formula & symmetry & case & theory & remark & highest phonon wavenumber at q = 0 (without LO–TO splitting) [cm-1] & observed \\
\hline
rhombohedral gallium fluoride & - & - & GGA-PBEsol & without LO-TO splitting & 639 & - \\
Mg5S4Se & R3m & - & PET-OMAD-S (machine-learned potential) & without LO-TO splitting & 394 & - \\
Nb2SiAs & P63/mmc & - & GGA-PBEsol & without LO-TO splitting & 434 & - \\
rubidium metatitanate & P21/m & - & r²SCAN & without LO-TO splitting & 809 & - \\
NbTaO5 & Pmn21 & - & PBE+D3 & without LO-TO splitting & 970 & - \\
Al3P2As & P3m1 & - & PET-OMat-S (machine-learned potential) & without LO-TO splitting & 427 & - \\
auricupride (Cu3Au) & - & - & GGA-PBEsol & without LO-TO splitting & 225 & - \\
WOI3 & Immm & - & r²SCAN+rVV10 & without LO-TO splitting & 512 & - \\
LiF & Fm-3m & +2% biaxial strain in the (111) plane & GGA-PBEsol & without LO-TO splitting & 288 & unstrained LiF (Fm-3m): highest zone-centre phonon 305.2 cm⁻¹ \\
VTaN & P3m1 & - & r²SCAN & without LO-TO splitting & 573 & - \\
Heusler PbPd2Y & - & - & PET-OMAD-S (machine-learned potential) & without LO-TO splitting & 150 & - \\
CdTi2 & I4/mmm & +1.6% biaxial strain in the (001) plane, other dimensions held & MACE-MPA-0 (machine-learned potential) & without LO-TO splitting & 260 & - \\
TiMo3 & Pm-3n & - & GGA-PBEsol & without LO-TO splitting & 288 & - \\
ordered In0.25Ga0.75Sb & P-4m2 & - & LDA & without LO-TO splitting & 222 & - \\
rock-salt scandium arsenide & Fm-3m & at 15 GPa & GGA-PBE & without LO-TO splitting & 300 & - \\
ordered Zr0.75Hf0.25 & Pm-3m & - & revPBE & without LO-TO splitting & 164 & - \\
dolomite-type MgSnB2O6 & - & - & r²SCAN & without LO-TO splitting & 1247 & - \\
LiHf2 & I4/mmm & - & RPBE & without LO-TO splitting & 387 & - \\
ordered WSe1.75Te0.25 & P3m1 & -1.2% biaxial strain in the (0001) plane & PBE+D3(BJ) & without LO-TO splitting & 306 & - \\
half-Heusler SnCoV & - & - & GGA-PBEsol & without LO-TO splitting & 268 & - \\
ordered Sc0.25In0.25Al0.5N & P4mm & - & MACE-MPA-0+D3(BJ) (machine-learned potential) & without LO-TO splitting & 748 & - \\
Mg2La & Fd-3m & - & PET-OMAD-S (machine-learned potential) & without LO-TO splitting & 281 & - \\
Ni2TlS3 & P-3m1 & - & r²SCAN & without LO-TO splitting & 376 & - \\
beta-tin & - & -1.6% biaxial strain in the (001) plane & GGA-PBEsol & without LO-TO splitting & 144 & Sn (β-Sn, I41/amd): highest zone-centre phonon 126.6 cm⁻¹ (Γ5 mode, zero-pressure value of fit to pressure data, Raman spectroscopy) \\
magnesium orthotitanate & R3m & - & r²SCAN & without LO-TO splitting & 765 & Mg2TiO4 (alloy, Fd-3m): highest zone-centre phonon 728 cm⁻¹ (Raman spectroscopy) \\
B2 RuSc & - & - & GGA-PBEsol & without LO-TO splitting & 220 & - \\
ZrPbSr2O6 & Fm-3m & at 5 GPa & r²SCAN & without LO-TO splitting & 849 & - \\
ZnCu2Br4 & P-42m & - & r²SCAN & without LO-TO splitting & 205 & - \\
NaZnGe & P4/nmm & - & r²SCAN & without LO-TO splitting & 195 & - \\
hexagonal close-packed magnesium & - & +1.5% biaxial strain in the (0001) plane & GGA-PBE & without LO-TO splitting & 259 & unstrained Mg (hcp, P63/mmc): highest zone-centre phonon 7.23 THz (290 K, Γ3+ mode, from force-constant fit to measured phonon data) \\
BeAu & Pm-3m & - & PET-OMAD-S (machine-learned potential) & without LO-TO splitting & 277 & - \\
InCdGaO4 & R3m & - & GGA-PBEsol & without LO-TO splitting & 603 & - \\